Computed values

V$_{2}$Mn$_{2}$C$_{3}$ (R$\bar{3}$m) | r²SCAN | net magnetic moment: 0.00 μB per atom
YNbC$_{2}$ (Pnma) | r²SCAN | resistivity times mean free path along worst axis: 33.3 ×10⁻¹⁶ Ω m²
Ba3ScP3 (P21/c) | r2SCAN+rVV10 | electron density of states mass: 2.9 m_e | effective density of conduction states at 300 K: 1.3e+20 per cm³ | distance to the next conduction band: 0.00 eV | hole mass: 2.6 m_e | hole density of states mass: 4.5 m_e | effective density of valence states at 300 K: 2.4e+20 per cm³
CmBr$_{2}$ (P6$_{3}$/mmc) | r2SCAN+rVV10 | hole mass (in the ab plane): 0.45 m_e
(110) Cd$_{2}$Sn$_{2}$Sb$_{3}$P surface (C2), top layer Cd, then P | r2SCAN+rVV10 | work function: 4.90 eV
Au (111) deposited on La$_{2}$O$_{3}$ (0001) | r2SCAN+rVV10 with HSE06 band edges | electron barrier: 3.07 eV
(102) Ba$_{2}$InO$_{3}$F surface (P4/nmm), top layer O, then In (out of InO), a half layer of Ba, O, O (out of InO) and F, from the bulk band edges | r²SCAN | surface ionization energy: 3.71 eV
CdSbS$_{2}$Cl (Pnma), antimony-on-cadmium antisite | r2SCAN with HSE06 band edges (remark: further charges may be stable) | emission width at 300 K (electron capture at charge +3): 0.40 eV
La2CoNiO6 (R-3), (11-20) surface, 5.4 Å film | r²SCAN | surface energy: 1.16 J/m²
Y2CoPtO6 (P21/c) | r2SCAN+U | net magnetic moment: 0.30 μB per atom
Hf$_{2}$Ga/β-Ga$_{2}$O$_{3}$ (100) interface | r²SCAN | interface energy: -2.22 J/m²
chalcopyrite LiInSe2 (I-42d) | r2SCAN+SOC | valence split off energy: 0.38 eV | valence spin splitting: 0.00 meV | valence spin splitting coefficient α: 0.08 eV Å | conduction spin splitting: 0.00 meV
Gd(NO$_{3}$)(OH)$_{2}$ (P2$_{1}$) | r2SCAN+rVV10 and HSE06 | elastic constant (C11): 91.4 GPa | elastic constant (C12): 48.6 GPa | elastic constant (C13): 22.2 GPa | elastic constant (C22): 129 GPa | elastic constant (C23): 43.1 GPa | elastic constant (C33): 110 GPa
Cs$_{2}$LiMnH$_{6}$ (P$\bar{3}$m1), oxygen at the hydrogen position, 8.33% O | r²SCAN | lattice constant a: 6.256 Å | lattice constant c: 4.923 Å | mean distance from the doped site to its nearest neighbour: 1.791 Å | change in volume per atom: 1.201 %
MgZrFe4 (F-43m) | PBEsol | density of states within about 0.2 eV of the Fermi level: 0.746 states/eV per atom | spin polarisation near the Fermi level: 15.63 % | shear modulus (Hill average): 87.15 GPa | Young's modulus (Hill average): 221.5 GPa | elastic constant C11: 258.6 GPa | elastic constant C12: 112.1 GPa
NaSrGaP$_{2}$ (C2/m) | r2SCAN+SOC | r2SCAN gap with the coupling: 0.87 eV
CaYAgSe3 (P21/m) | r²SCAN | vibrational free energy (50 K): 23 meV/atom | vibrational free energy (100 K): 17 meV/atom | vibrational free energy (200 K): -7 meV/atom | vibrational free energy (298 K): -43 meV/atom | vibrational free energy (600 K): -197 meV/atom | vibrational free energy (1000 K): -462 meV/atom
ScHCl (R-3m) | r2SCAN+SOC (remark: The undoped crystal's own electrons and holes change the coefficient by 10 μV/K or more up to 10²⁰ per cm³ at 300 K, up to 10²¹ at 600 K and up to 10²¹ at 900 K, and the second set's often at heavier doping and lower temperature too. Those values, of which some even have their sign reversed, hang on the overlap, and on giving electrons and holes the same relaxation time. r2SCAN can close a real gap. HSE06 gives these bands no gap) | undoped conductivity over relaxation time (300 K): 38 ×10¹⁸ per Ω m s | undoped conductivity over relaxation time (600 K): 40 ×10¹⁸ per Ω m s | undoped conductivity over relaxation time (900 K): 42 ×10¹⁸ per Ω m s
CaAl$_{2}$As$_{2}$ (R$\bar{3}$m) | r²SCAN | nearest neighbours (Al–As): 2.52 Å | nearest neighbours (Ca–As): 3.00 Å
Fe$_{4}$B$_{6}$O$_{13}$ (I$\bar{4}$2m) | HSE06 | net magnetic moment: 0.00 μB per atom
enargite (Cu$_{3}$AsS$_{4}$), electron carriers | r2SCAN+SOC (remark: The undoped crystal's own electrons and holes change the coefficient by 10 μV/K or more up to 10¹⁸ per cm³ at 300 K, up to 10¹⁹ at 600 K and up to 10²⁰ at 900 K, and the second set's often at heavier doping and lower temperature too. Those values hang on the gap, and on giving electrons and holes the same relaxation time. r2SCAN usually makes a gap too narrow. HSE06 gives these bands a gap of 0.94 eV) | Seebeck coefficient at 300 K (doping 1e+18 per cm³): -262 μV/K | Seebeck coefficient at 300 K (doping 1e+19 per cm³): -179 μV/K | Seebeck coefficient at 300 K (doping 1e+20 per cm³): -121 μV/K | Seebeck coefficient at 300 K (doping 1e+21 per cm³): -58 μV/K
Cd$_{3}$ZnSe$_{3}$Te (Cm), at 4.5 GPa | HSE06 (remark: without LO-TO splitting) | highest zone-center phonon frequency: 219 cm⁻¹
Ta$_{6}$O$_{13}$ (C2/m) | r²SCAN | theoretical band gap: 0.00 eV
BaGe3 (P63/mmc), (0001) surface, ending in BaGe3 over BaGe3 | r²SCAN | work function: 3.20 eV
Ti$_{4}$Rh$_{3}$Ir (P4/mmm) | r²SCAN | electrons per atom (filled shells, Ti 3d): 2.8 | band centre from the Fermi level (filled shells, Ti 3d): -2.70 eV | electrons per atom (filled shells, Rh 4d): 8.3 | band centre from the Fermi level (filled shells, Rh 4d): -3.47 eV | electrons per atom (filled shells, Ir 5d): 7.9 | band centre from the Fermi level (filled shells, Ir 5d): -3.80 eV
cubic Dy$_{2}$O$_{3}$, aluminum at an interstitial site | HSE06 (remark: 4f levels left out) | transition level above valence band (0/-1): 5.03 eV | transition level below conduction band (0/-1): 0.46 eV
film of orthorhombic FeAl$_{3}$Si$_{2}$ (001) on orthorhombic SrSnO$_{3}$ (010) | r2SCAN+rVV10 | shortest distance across: 1.84 Å | interface dipole: 1.88 eV
MoP2O7 (C2) | r2SCAN+U | Neel temperature: 8.3 K | mean field temperature: 17 K | Curie Weiss temperature: -5.2 K | magnon bandwidth: 5.7 meV | fastest magnon speed: 2.0 km/s | slowest magnon speed: 0.80 km/s
epsilon-InSe | vdW-DF2 (remark: doubtful: the k-points may have missed a band edge, or a crossing of bands) | theoretical smallest direct gap: 0.352 eV [expt.: band gap = 1.31 eV (4 K, near-band-edge photoluminescence peak)]
NiSO$_{4}$ (Cmcm) | Boltzmann equation in r2SCAN+U (remark: without scattering by spins) | ratio of the best direction's lattice thermal conductivity to the worst's at 300 K by the Boltzmann equation in r2SCAN+U: 1.40 | lattice thermal conductivity in its worst direction at 300 K by the Boltzmann equation in r2SCAN+U: 9.43 W/(m K) | mean lattice thermal conductivity in r2SCAN+U at 300 K: 10.7 W/(m K)
film of CsCl-type TmTl (100) on tetragonal Cu$_{2}$ZnGeSe$_{4}$ (001) | r2SCAN+rVV10 (remark: this method failed a lab check: work of separation) | work of separation: 2.98 J/m²
NdMoO$_{4}$Br (P$\bar{1}$), zirconium at the neodymium position, site 2i at 0.1 0.36 0.23, in the growth that favours it most | r2SCAN with HSE06 band edges (remark: further charges may be stable) | formation energy with Fermi level in mid gap: 1.44 eV